Compound & Space group & Theory & Result & measured \\
\hline
yttrium ruthenium iridium silicide YRuIrSi$_{2}$ & I$\bar{4}$m2 & PBEsol & c$_{33}$ 289.9 GPa; c$_{44}$ 95.88 GPa; Poisson's ratio (Voigt–Reuss–Hill average) 0.257 & - \\
potassium magnesium carbonate & R$\bar{3}$m & BEEF-vdW & c$_{33}$ 54.3 GPa; c$_{44}$ 12.4 GPa; c$_{66}$ 49.7 GPa & - \\
Cr$_{2}$Ca$_{3}$Si$_{3}$O$_{12}$ garnet & - & B3LYP & c$_{33}$ 298 GPa; c$_{44}$ 85.5 GPa; c$_{66}$ 85.5 GPa & C44 = 84 GPa (uvarovite, garnet, single crystal, 298 K) \\
Mo2CP & P63/mmc & PBEsol & c$_{33}$ 380.6 GPa; c$_{44}$ 130.9 GPa; Poisson's ratio (Voigt–Reuss–Hill average) 0.320; polycrystalline longitudinal sound velocity 6.518 km/s; isotropic aggregate V$_{S}$ 3.353 km/s; Debye temperature derived from elastic moduli 484.2 K & - \\
α-NaFeO2-type HfSrN$_{2}$ & - & r2SCAN & c$_{33}$ 372.9 GPa; c$_{44}$ 112.0 GPa; Poisson's ratio (Voigt–Reuss–Hill average) 0.206; polycrystalline longitudinal sound velocity 6.264 km/s; isotropic aggregate V$_{S}$ 3.811 km/s; Debye temperature derived from elastic moduli 517.4 K & - \\
benitoite (TiBaSi$_{3}$O$_{9}$) & - & r²SCAN+D4 & c$_{33}$ 225 GPa; c$_{44}$ 59.4 GPa; c$_{66}$ 64.0 GPa & - \\
Co$_{4}$ZnIn$_{3}$ intermetallic & P4/mmm & HISS & c$_{33}$ 280.5 GPa; c$_{44}$ 112.3 GPa; Poisson's ratio (Voigt–Reuss–Hill average) 0.254; polycrystalline longitudinal sound velocity 5.509 km/s; isotropic aggregate V$_{S}$ 3.165 km/s; Debye temperature derived from elastic moduli 438.8 K & - \\
spinel manganese ferrite & - & B3LYP & c$_{33}$ 224 GPa; c$_{44}$ 88.7 GPa; c$_{66}$ 88.7 GPa & - \\
Pb$_{3}$SnCGe$_{3}$ & P3m1 & HSE06 & c$_{33}$ 122.5 GPa; c$_{44}$ 25.65 GPa; Poisson's ratio (Voigt–Reuss–Hill average) 0.270; polycrystalline longitudinal sound velocity 3.506 km/s; isotropic aggregate V$_{S}$ 1.968 km/s; Debye temperature derived from elastic moduli 216.4 K & - \\
NiZnY$_{2}$B$_{2}$N$_{2}$ & P$\bar{4}$m2 & PBEsol & c$_{33}$ 387.3 GPa; c$_{44}$ 105.1 GPa; Poisson's ratio (Voigt–Reuss–Hill average) 0.251; polycrystalline longitudinal sound velocity 7.086 km/s; isotropic aggregate V$_{S}$ 4.084 km/s; Debye temperature derived from elastic moduli 597.2 K & - \\
cesium hexachloroplumbate(IV) & P$\bar{3}$m1 & PBEsol & c$_{33}$ 16.15 GPa; c$_{44}$ 2.19 GPa; Poisson's ratio (Voigt–Reuss–Hill average) 0.311 & - \\
rock salt sodium iodide & - & B3LYP & c$_{33}$ 26.0 GPa; c$_{44}$ 7.8 GPa; c$_{66}$ 7.8 GPa & C44 = 7.33 GPa (300 K) \\